Table 6. Ionization energy of some elements
Element	IE (eV)
scandium	6.56
titanium	6.83